Computed values

Q: What does HSE06 + spin-orbit coupling give for the In0.4375Al0.5625As0.9375P0.0625/InGaP (37.5% In) heterojunction grown on GaP0.5625Sb0.4375(001)?
A: The conduction band offset of In0.375Ga0.625P with respect to In0.4375Al0.5625As0.9375P0.0625 is -0.054 eV, the valence band offset of In0.4375Al0.5625As0.9375P0.0625 with respect to In0.375Ga0.625P is 0.098 eV, the calculated band gap Eg of In0.4375Al0.5625As0.9375P0.0625 is 1.706 eV and the calculated band gap Eg of In0.375Ga0.625P is 1.750 eV.

Q: What does HSE06 + spin-orbit coupling give for p-type carriers in YCuZnAs2 (space group #156)?
A: The thermopower S with 1e+18 carriers/cm³ at 900 K is 58 uV/K, the thermopower S with 1e+19 carriers/cm³ at 900 K is 211 uV/K and the thermopower S with 1e+20 carriers/cm³ at 900 K is 178 uV/K.

Q: What does r²SCAN give for BiInO4 (space group #65)?
A: The orbital-resolved DOS at EF for Bi 6s (eV⁻¹ per Bi atom) is 0.002, the orbital-resolved DOS at EF for Bi 6p (eV⁻¹ per Bi atom) is 0.00, the orbital-resolved DOS at EF for In 5s (eV⁻¹ per In atom) is 0.001, the orbital-resolved DOS at EF for In 5p (eV⁻¹ per In atom) is 0.00 and the orbital-resolved DOS at EF for O 2p (eV⁻¹ per O atom) is 0.020.

Q: What does r²SCAN give for YAgGa3 (space group #119)?
A: The wavelength of the dip in reflectivity is 570 nm and the reflectivity at the dip wavelength is 52 %.

Task: estimate the PBEsol+DMFT result for WMo2Se6 (space group P-6m2) (-3% biaxial strain in the (0001) plane).
Answer: largest lasting magnetic moment of any d shell in the paramagnetic regime 0.000 μ_B and highest instantaneous on-site magnetic moment of the d electrons 1.740 μ_B

Q: What does HISS give for NbAg4 (space group #87) (biaxially strained by -3% in the (001) plane)?
A: The calculated band-gap energy is 0.0 eV.

Q: What does PET-OMat-S (machine-learned potential) give for TiMoRu3Co3 (space group #99)?
A: The stiffness matrix element C44 is 147.3 GPa, the Voigt-Reuss-Hill Poisson ratio ν_VRH is 0.295, the polycrystalline longitudinal sound velocity is 6.082 km/s, the polycrystalline shear wave velocity is 3.280 km/s and the Debye temperature from elastic wave velocities is 464.3 K.

Task: estimate the r2SCAN+rVV10 result for RbTaOI4 (space group C2).
Answer: electron m* at 10° relative to the c axis 0.71 mₑ, electron effective mass along [010] 4.0 mₑ and electron effective mass at 10° from the normal to the bc plane 4.9 mₑ

Task: estimate the r2SCAN+U+rVV10 result for V3OF11 (space group #1).
Answer: density 3.42 g/cm^3

Task: estimate the r2SCAN+rVV10 with HSE06 band edges result for AgInS2 (110) (I-42d) on top of MgSiAs2 (110) (I-42d) (remark: not checked against measurements).
Answer: valence band offset of AgInS2 with respect to MgSiAs2 -0.53 eV and conduction band offset of AgInS2 with respect to MgSiAs2 -0.84 eV

Task: estimate the r2SCAN with HSE06 band edges result for fluorine-site oxygen (O_F) in ZnRhF5 (space group #15) (4e site at (0, 0.12, 0.25), most favorable growth conditions for the defect) (remark: further charges may be stable).
Answer: ΔEf(q = 0) with the Fermi energy at the VBM -0.08 eV and ΔEf(q = -1) with the Fermi energy at the VBM 2.32 eV

Task: estimate the r²SCAN result for NaLiZn2F6 (space group #15).
Answer: average Bader charge of Na 0.91 e, average Bader charge of Li 0.91 e, average Bader charge of Zn 1.49 e and average Bader charge of F -0.80 e

Q: What does r²SCAN give for Ba4AuZn3 (space group #25)?
A: The plasma energy is 2.71 eV, the RMS Fermi velocity is 3.30 ×10⁵ m/s, the resistivity–mean free path product (ρλ) is 24.2 ×10⁻¹⁶ Ω m², the lowest plasma frequency ωp is 1.81 eV, the largest principal value of ωp is 3.29 eV and the figure of merit ρλ along the optimal transport axis is 18.8 ×10⁻¹⁶ Ω m².

Task: estimate the HSE result for As4Se3 (space group Pnma).
Answer: calculated band-gap energy 2.0 eV

Q: What does HSE give for Hf3SnO8 (space group #121) (biaxially strained by +1.2% in the (001) plane)?
A: The calculated Eg^dir is 5.367 eV.

Task: estimate the r²SCAN result for a WNi4/N-terminated diamond (111) Schottky junction.
Answer: interfacial energy γ 5.53 J m⁻²

Q: What does PBE0 give for aluminum-site lithium adjacent to aluminum-site germanium (Li_Al–Ge_Al) in wurtzite aluminium nitride?
A: The trap level Et − Ev (+1/0) is 1.02 eV and the trap level Et − Ev (0/-1) is 1.72 eV.

Task: estimate the r2SCAN+rVV10 result for Bi3S4 (space group C2/m).
Answer: spectral reflectance R(λ) at 450 nm 44 %, spectral reflectance R(λ) at 550 nm 38 %, spectral reflectance R(λ) at 633 nm 37 % and spectral reflectance R(λ) at 650 nm 36 %

Task: estimate the r²SCAN result for ScPd8Ag2 (space group #12).
Answer: avg. Bader vol. (Sc) 9.7 Å3, avg. Bader vol. (Pd) 16.4 Å3 and avg. Bader vol. (Ag) 15.4 Å3

Task: estimate the r²SCAN result for ScN (space group P-6m2).
Answer: average volume per atom 12 Å³/atom
Experiment gives ScN (Fm-3m) a volume of 11.46 Å³/atom (diffraction).

Q: What does optPBE-vdW give for Cr3Si-type Nb3Rh (uniaxial strain ∥ [110]: +0.5%)?
A: The mean density of states in a window of roughly ±0.2 eV centred on EF is 0.812 states/eV per atom, the strain-induced change in total energy is 0.177 meV atom⁻¹ and the uniaxial stress (+ tensile, − compressive) is 0.943 GPa.

Q: What does r2SCAN+U give for K4NpO2(SO4)2Cl (space group P2/c)?
A: The energy above the convex hull is 0.0 meV atom⁻¹ and the density is 3.40 g/cm^3.

Q: What does PET-OMAD-S+D3(BJ) (machine-learned potential) give for a freestanding sheet of SrH2S2 (bilayer, one layer rotated by 180°, H directly above H)?
A: The interlayer binding energy Eb of the two sheets is 0.118 J m⁻².

Q: What does r²SCAN give for PaOsSn (space group P-62m)?
A: The average volume per atom is 21 Å³/atom.